DFT results

compound	symmetry	system	functional	result	experiment
MgGeTeO₆	P312, #149	temperature: 300, carriers: electrons, doping: 19	AMSET in r2SCAN with spin-orbit coupling	mobility of electrons at 300 K by AMSET 124 cm²/(V s); Seebeck coefficient with 10¹⁹ electrons per cm³ at 300 K by AMSET -152 μV/K; peak power factor with electrons at 300 K by AMSET 3.4 μW/(cm K²)	-
Bi₂SeS₂	R3̄m, #166	temperature: 300, bands: hse06, carriers: electrons, doping: 19	AMSET (r2SCAN's bands fitted to HSE06's, with spin-orbit coupling)	mobility of electrons at 300 K by AMSET 142 cm²/(V s); mobility of electrons at 300 K by AMSET along the second-best axis 201 cm²/(V s); share of polar phonons in the pure crystal's scattering of electrons at 300 K 97 %; rate at which polar phonons scatter electrons in the pure crystal at 300 K 56.7 per ps; conductivity with 10¹⁹ electrons per cm³ at 300 K by AMSET 371 S/cm; Seebeck coefficient with 10¹⁹ electrons per cm³ at 300 K by AMSET -138 μV/K	Bi2SeS2 (Pnma): electron mobility = 21.1 cm²/(V s) (polycrystal, 99% dense, 6e+18 carriers per cm³, 295 K, Hall mobility, van der Pauw Hall effect)